According to r2SCAN+rVV10 with HSE06 band edges, monolayer WSi2N4 stacked on monolayer MoSeTe (remark: this method failed a lab check: barrier for holes) has a barrier height for holes going from the bottom layer to the top layer of 0.755 eV.
According to r2SCAN+U, Sr12Zn2Co6O25 (space group C2/m) has a number of 3d electrons per zinc atom in filled states of 9.9, a Zn 3d-band center vs. VBM (occupied states) of -5.26 eV, a number of 3d electrons per cobalt atom in filled states of 6.8, a Co 3d-band center vs. VBM (occupied states) of -4.69 eV, a number of 2p electrons per oxygen atom in filled states of 5.2 and an O 2p-band center vs. VBM (occupied states) of -2.15 eV.
According to r2SCAN+D3(BJ), monoclinic TeSe2 (space group C2/m, No. 12) has a lowest q = 0 optical phonon frequency ν_opt (minus sign if imaginary) of -80.97 cm-1.
According to DFT-PBEsol, tetragonal Pd5NiV2 (space group I4/mmm, No. 139) has a bulk modulus B of 213 GPa.
According to DFT-r2SCAN, tetragonal PtRhNi4 (space group P4/mmm, No. 123) has an elastic tensor component C11 of 374 GPa, an elastic tensor component C12 of 141 GPa, an elastic tensor component C13 of 183 GPa, an elastic tensor component C33 of 282 GPa, an elastic tensor component C44 of 141 GPa and an elastic tensor component C66 of 82.3 GPa.
According to DFT-r2SCAN, HfZrPt (space group P4/mmm) has a V/N of 19.6 Å^3/atom.
At the DFT-r2SCAN level, trigonal Na3H2F (space group P-3m1, No. 164) shows a formation energy from the elements of -1.17 eV per atom.
At the DFT-r2SCAN level, tetragonal Cu8Rh (space group I4/mmm, No. 139) shows a density of states at the Fermi level of 0.39 per eV per atom.
At the r2SCAN+rVV10 level, orthorhombic GaAuCa (space group Pnma, No. 62) shows a bulk modulus B of 76 GPa.
According to r2SCAN+rVV10, monoclinic C6H11Cl3O2 (space group P2_1, No. 4) has a number of 2p electrons per carbon atom in filled states of 2.8, a C 2p-band center vs. VBM (occupied states) of -4.48 eV, a number of 1s electrons per hydrogen atom in filled states of 0.7, a H 1s-band center vs. VBM (occupied states) of -4.81 eV, a number of 2p electrons per oxygen atom in filled states of 4.8 and an O 2p-band center vs. VBM (occupied states) of -3.45 eV.
According to DFT-HSE06, the monoclinic Zn2Mg2S3Te (010) surface (space group Cm, No. 8) (10.0 Å slab) has an avg. NN distance r_NN of 2.382 Å, a z_max − z_min of the slab's atomic positions of 9.121 Å and a shortest interatomic contact of 2.275 Å.
At the r2SCAN0 level, trigonal Lu2Si2O7 (space group P-31m, No. 162) shows a V/N of 14.6 Å^3/atom. Experiment gives Lu2Si2O7 (C2/m) a volume of 12.51 Å³/atom (293 K, diffraction).
At the r2SCAN+rVV10 level, orthorhombic PtBa3S2 (space group Immm, No. 71) (absolute temperature 300 K) shows a lattice thermal conductivity κ_L of an individual 100 nm crystallite along the a axis of 2.3 W m-1 K-1, an intragranular κ_lat along the b axis (grain size 100 nm) of 2.8 W m-1 K-1 and an intragrain lattice thermal conductivity along c for a grain size of 100 nm of 1.8 W m-1 K-1.
At the rMS-RPBEl level, Be4TeO3 (space group P-43m) shows a calculated bandgap energy of 0.00 eV.
According to rVV10+U, Pb2ZnO2BrCl (space group Cm) has a hole effective mass (harmonic mean over directions) of 1.156 m₀, a Hill shear modulus of 17.96 GPa, a Young's modulus (Voigt–Reuss–Hill average) of 47.16 GPa, a Γ-point frequency of the computational cell's topmost phonon branch of 540.0 cm-1, a mixing energy relative to Pb2ZnO2Br2 and Pb2ZnO2Cl2 in the C2/m structure of 2.385 meV/atom and a Poisson's ratio (Voigt–Reuss–Hill average) of 0.313.
At the r2SCAN+U level, CsCoRe2O8 (space group C2/m) shows a magnetization of 0.10 T.
At the HSE06 + spin-orbit coupling level, p-type conduction in FeB-type HfSi shows a peak τ-scaled power factor σS²/τ at room temperature of 1.9 ×10¹⁰ W/(m K² s), a peak τ-scaled power factor σS²/τ at 600 K of 3.7 ×10¹⁰ W/(m K² s) and a peak τ-scaled power factor σS²/τ at 900 K of 2.9 ×10¹⁰ W/(m K² s).
According to r2SCAN+rVV10 with HSE06 band edges, Y on Ba's site in BaSb2F12 (space group P-1) has an unpaired electron count at charge +1 of 0.00, an unpaired electron count at charge 0 of 1 and an unpaired electron count at charge -1 of 0.00.
According to DFT-r2SCAN, cubic LaH2 has an elastic stiffness coefficient c44 of 51.48 GPa, a Poisson's ratio (Voigt–Reuss–Hill average) of 0.259, a polycrystalline longitudinal elastic wave velocity v_l of 4.691 km s⁻¹, a transverse elastic wave velocity in the polycrystal of 2.676 km s⁻¹ and a Debye temperature derived from elastic moduli of 357.8 K. Measurements on LaH2 (Fm-3m) find a Debye temperature of 243 K.
At the DFT-r2SCAN level, Tl2FePu3O12 (space group C2/m) shows a V/N of 17.2 Å^3/atom.
At the DFT-r2SCAN level, orthorhombic RhCa4Sr (space group Immm, No. 71) shows a Fermi-level DOS projected onto Sr 4d orbitals (per eV per Sr atom) of 1.09, a Fermi-level DOS projected onto Ca 3d orbitals (per eV per Ca atom) of 0.47 and a Fermi-level DOS projected onto Rh 4d orbitals (per eV per Rh atom) of 0.26.
At the r2SCAN+rVV10 level, hexagonal PbRbSb (space group P6_3mc, No. 186) shows a V/N of 39.7 Å^3/atom.
At the HSE12s level, cubic NiCo3Ir4Zr4Hf4 (space group P-43m, No. 215) (remark: not the ground state) shows a calculated bandgap energy of 0.00 eV.
At the MS-PBEl level, orthorhombic Rh5Pd3W (space group Imm2, No. 44) shows a density of states within about 0.2 eV of the Fermi energy of 0.923 states/eV per atom.